First-principles data

formula  space group  system  functional  remark  result  expt.
ZrSnSe4  Imm2  temperature: 600, bands: hse06, carriers: holes, doping: 19  r²SCAN's bands fitted to HSE06's (with spin-orbit coupling)  -  band gap of the bands used, in HSE06 with spin-orbit coupling 1.23 eV  -
ZrIrBi  F-43m  -  r²SCAN+rVV10 with the gap of HSE06, with independent particles  -  film's extinction coefficient k at 365 nm 2.90; film's refractive index n at 365 nm 4.70  -
NbPd12Zn3  P4/mmm  -  r2SCAN  -  mean Bader charge (Nb) 1.56 e; mean Bader charge (Pd) -0.27 e; mean Bader charge (Zn) 0.56 e  -
Sc5Pt2Au2  Cmce  -  r2SCAN  -  magnetisation 0.050 T; spin polarisation at Fermi level -2 %  -
MnUTe3  Cmcm  -  HSE06  -  calculated band gap 0.29 eV  -
Sn2As2Te5  P-3m1  ordered P-3m1 structure with 14% unlike-atom pairs  rev-vdW-DF2  -  volume 30.1 Å³/atom  -
cesium aluminum molybdate  P-3m1  -  r2SCAN  -  distance to the next valence band 0.08 eV  -
Y2AlIrMo2O12  P21  -  r2SCAN  -  net moment 0.00 μB/atom  -
CsTl2IF2  P21/m  -  HSE06  -  calculated band gap 3.84 eV  -
stannite-type CCoTS  -  -  r²SCANh  without LO-TO splitting  top optical phonon 355 cm-1  -
InSe2  C2/m  electrons  r²SCAN+SOC  The undoped crystal's own electrons and holes change the coefficient by 10 μV/K or more up to 10¹⁸ per cm³ at 600 K and up to 10¹⁹ at 900 K, and the second set's often at heavier doping and lower temperature too. Those values hang on the gap, and on giving electrons and holes the same relaxation time. r2SCAN usually makes a gap too narrow. HSE06 gives these bands a gap of 0.87 eV  Seebeck coefficient at 300 K (doping 1e+18 per cm³) -296 μV/K; Seebeck coefficient at 300 K (doping 1e+19 per cm³) -124 μV/K; Seebeck coefficient at 300 K (doping 1e+20 per cm³) -74 μV/K; Seebeck coefficient at 300 K (doping 1e+21 per cm³) -44 μV/K  -
Cs2AuZnO  P21/m  -  r²SCAN+rVV10  -  field gradient Vzz (Zn) -13.8 ×10²¹ V/m²; field gradient's asymmetry (Zn) 0.74; quadrupole coupling size (Zn) 40.8 MHz; highest NQR line (Zn) 11.2 MHz; field gradient Vzz (O) 4.26 ×10²¹ V/m²; field gradient's asymmetry (O) 0.50  -
LaSe2S  Cmcm  -  r²SCAN+rVV10  -  shear modulus 30.4 GPa; Young's modulus 76.9 GPa; Poisson ratio 0.26; density 5.65 g/cm³; hydrostatic bulk modulus 47.2 GPa; universal anisotropy index 2.5  -
Zn2Mo3O8  P63mc  -  r²SCAN+U  -  share of the heat-carrying phonons' scattering that is by four-phonon collisions at 300 K by the Boltzmann equation in r2SCAN+U 4.8 %  -
NaAgZn2Cl6  C2/c  -  r²SCAN+rVV10 shifted to the HSE06 gap  -  refractive index at 589 nm (at 16° from c) 1.77; refractive index at 589 nm (along b) 1.78; refractive index at 589 nm (at 27° from a) 1.79  -
Mn4Co5Ga(001) surface  P4/mmm  -  RPBE  -  adsorption energy of H by RPBE -0.36 eV; adsorption energy of N by RPBE -0.72 eV; adsorption energy of H less that of N by RPBE 0.37 eV  -
InAl4SbAs4  Imm2  +0.5% equibiaxial strain in (001)  PBEsol  without LO-TO splitting  top optical phonon 360 cm-1  -
Fr2GeS3  C2/m  -  r²SCAN+rVV10 shifted to the HSE06 gap  -  refractive index at long wavelengths 1.98; electronic permittivity 3.91; refractive index at 589 nm 2.04; birefringence at long wavelengths 0.115; birefringence at 589 nm 0.137; Abbe number 21  -
antiperovskite Ca3SnO  -  uniaxially strained by +0.75% along [111]  r²SCAN-L  -  volume 22.4 Å³/atom  unstrained Ca3SnO (Pm-3m): volume = 22.59 Å³/atom (diffraction)
P2/c ScNbO4(010) on P21/c LaVO4(001)  -  -  r²SCAN+rVV10 with HSE06 band edges  -  valence offset (film less substrate) 0.21 eV; conduction offset (film less substrate) 0.23 eV  -
amorphous Ge50Pb50 oxide  -  -  r²SCAN+rVV10  a learned potential made the glass  Cahill-Pohl minimum thermal conductivity at 300 K 0.50 W/(m K); Cahill-Pohl minimum thermal conductivity at high temperature 0.52 W/(m K); longitudinal speed of sound 2.90 km/s; transverse speed of sound 1.56 km/s  -
Ba2TlVO6  Fm-3m  -  PBEsol  -  calculated smallest direct gap 1.550 eV  -
Pd6Ag5S  Immm  -  r2SCAN  -  unscreened plasma energy of free electrons 3.28 eV; least unscreened plasma energy over polarisations 3.01 eV; plasmonic quality −ε1/ε2 at 633 nm 0.33; sunlight absorbed by an opaque piece 40 %; daylight through a 10 nm film 28 %; width of hyperbolic range 0.00 eV  -
W2MoCo3(110) surface  Pmm2  thickness t = 8.5 Å  HSE06  -  work function 4.95 eV  -
LuNi5  P6/mmm  +3% axial strain along [0001] at fixed cross-section  PBEsol  -  mean distance to the nearest neighbour 2.459 Å; shortest distance from Lu to its first shell of neighbours 2.748 Å; longest distance from Lu to its first shell of neighbours 3.113 Å  -
Sr2Au3Ga4Sn  P-4m2  -  r2SCAN  -  electrons per atom (filled shells, Au 5d) 9.6; band centre from the Fermi level (filled shells, Au 5d) -5.09 eV; electrons per atom (filled shells, Ga 4s) 1.4; band centre from the Fermi level (filled shells, Ga 4s) -6.31 eV; electrons per atom (filled shells, Ga 4p) 2.5; band centre from the Fermi level (filled shells, Ga 4p) -3.04 eV  -
NaCo2CrF8  Cmmm  -  r²SCAN+U  -  electrons per atom (filled shells, Co 3d) 7.1; band centre from the valence band top (filled shells, Co 3d) -2.22 eV; electrons per atom (filled shells, Cr 3d) 3.8; band centre from the valence band top (filled shells, Cr 3d) -2.63 eV; electrons per atom (filled shells, F 2p) 5.7; band centre from the valence band top (filled shells, F 2p) -4.08 eV  -
IrSi2  Fm-3m  -  sX-LDA  -  density of states within about 0.2 eV of the Fermi level 0.286 states/eV per atom; mean Fermi velocity 9.591 10⁵ m/s  -
CrMo2Se2S4  R3m  -  HSE06  -  calculated band gap 0.22 eV  -
Cu5Sn  R32  -  AM05  -  density of states within about 0.2 eV of the Fermi level 0.273 states/eV per atom  -
K2CaZrS4  P2/m  -  PET-MAD-S 1.6 (machine-learned potential)  -  lowest optical phonon at the zone centre (negative if imaginary) 76.05 cm⁻¹  -
ScRh3 in contact with AlGaN2(10-10)  -  -  r²SCAN with HSE06 band edges  this method failed its lab check  electron barrier 2.06 eV; hole barrier 2.12 eV  -